crystal, symmetry, system, theory, remark, result, measured
SrCu₂InS₄, "I-42m, #121", -, r²SCAN, -, width of the energy range where the principal components of Re ε differ in sign 0.28 eV; ⟨ε_2^inter⟩ (800–2500 nm) 1.5, -
GdFe(CN)₆·4H₂O, "Cmcm, #63", -, r²SCAN+rVV10, -, average volume of gadolinium atoms by Bader partitioning 14.2 Å3; average volume of iron atoms by Bader partitioning 7.7 Å3; average volume of carbon atoms by Bader partitioning 10.8 Å3; average volume of oxygen atoms by Bader partitioning 19.2 Å3; average volume of nitrogen atoms by Bader partitioning 20.1 Å3; average volume of hydrogen atoms by Bader partitioning 2.1 Å3, -
SrPt3Si2, P6/mmm, -, r²SCAN, -, modulus of rigidity (G) 40.4 GPa; Young's modulus 111 GPa; negative ratio of transverse to axial strain 0.38; mass per unit volume 11.5 g/cc; hydrostatic bulk modulus 143 GPa; universal anisotropic index 1.8, -
Pd2InSn, P4/mmm, -, N12, -, lowest optical-branch frequency at the BZ center (negative for an imaginary mode) 87.02 cm⁻¹, -
Rb₃K₃Se₄S₂, "P-62m, #189", -, r²SCAN+rVV10, -, average volume of rubidium atoms by Bader partitioning 29.5 Å3; average volume of potassium atoms by Bader partitioning 23.4 Å3; average volume of selenium atoms by Bader partitioning 42.1 Å3; average volume of sulfur atoms by Bader partitioning 37.4 Å3, -
PtP₂O₆, "Pmna, #53", "O vacancy defect (Vac_O), Wyckoff 8i, at 0.11 0.26 0.83 in direct coordinates", HSE, further charges may be stable, trap level E_t − E_v (0/-1) 3.28 eV; trap depth E_c − E_t (0/-1) 1.11 eV; trap level E_t − E_v (-1/-2) 4.07 eV; trap depth E_c − E_t (-1/-2) 0.32 eV, -
CeHfGe₂O₈, "I-4m2, #119", -, r²SCAN, -, formation energy per atom -2.74 eV/atom, -
Au(111)/β-gallia-structured Ga₂O₃(010), -, -, r²SCAN+rVV10, this method failed a lab check: a work of adhesion's change between two substrates, work of separation (WoS) 1.14 J m⁻²; adhesion work (no more than twice the surface energy of the metal) 1.14 J m⁻²; wetting angle 94 degrees, -
Zr₃Ni(100), "Cmcm, #63", 8.0 Å thick film, HSEsol, -, N(E) within ~0.2 eV of E_F 0.687 states/eV per atom, -
Sc₄Rh₂PdSn, "R-3m, #166", -, r²SCAN, -, NN Sc–Pd separation 2.74 Å; NN Sc–Rh separation 2.79 Å; NN Sc–Sn separation 2.93 Å, -
Ba₂Sn₃S₈, "C2/m, #12", -, r²SCAN+rVV10, -, Ba phonon band center 87 cm⁻¹; Sn phonon band center 134 cm⁻¹; S phonon band center 225 cm⁻¹, -
L12 LaPd3, Pm-3m, -, RPBE, -, atomic volume 19.5 A^3/atom, volume = 18.98 Å³/atom (diffraction)